Experimental results

compound & method & unit-cell volume \\
\hline
TmMn2 (MgZn2 type (C14), P63/mmc, Z = 4) & experiment & 203.7 Å³, or 16.98 Å³ per atom \\
SrSiPbO4 (P212121, Z = 4, 293 K, diffraction) & experiment & 405.7 Å³, or 14.49 Å³ per atom \\
BaDy2Te4 (Pnma, 28 atoms per cell, single crystal, 153 K, single-crystal X-ray diffraction) & experiment & 981.6 Å³, or 35.06 Å³ per atom \\
SmB2Ru3 (P6/mmm, Z = 1, diffraction) & experiment & 79.54 Å³, or 13.26 Å³ per atom \\
LiH (rock-salt, Fm-3m, Z = 4) & experiment & 67.68 Å³, or 8.46 Å³ per atom \\
CeNiIn (P-62m, 9 atoms per cell) & experiment & 195.4 Å³, or 21.71 Å³ per atom \\
BaCrO3 (4H, P63/mmc, 20 atoms per cell) & experiment & 259.6 Å³, or 12.98 Å³ per atom \\
Ga3Ni2 (P-3m1, 5 atoms per cell, diffraction) & experiment & 69.46 Å³, or 13.89 Å³ per atom \\
BeMo3 (Pm-3n, 8 atoms per cell) & experiment & 117.6 Å³, or 14.71 Å³ per atom \\
Si (diamond, Fd-3m, 8 atoms per cell) & experiment & 157.5 Å³, or 19.68 Å³ per atom \\
CaCO3 (calcite, R-3c, hexagonal axes, Z = 6, 299 K, X-ray powder diffraction) & experiment & 367.8 Å³, or 12.26 Å³ per atom \\
LiEu4B3N6 (Im-3m, Z = 2, diffraction) & experiment & 409.3 Å³, or 14.62 Å³ per atom \\
RbPH2O3 (P21/c, Z = 8, 150 K, diffraction) & experiment & 788.8 Å³, or 14.09 Å³ per atom \\
Fe3C (Pnma, Z = 4, 220 K, diffraction) & experiment & 154.9 Å³, or 9.68 Å³ per atom \\
Ba3NiIr2O9 (P63/mmc, Z = 2, single crystal, 301 K, single-crystal X-ray diffraction) & experiment & 411.6 Å³, or 13.72 Å³ per atom \\
K2CuF4 (Cmce, 28 atoms per cell, diffraction) & experiment & 443.9 Å³, or 15.85 Å³ per atom \\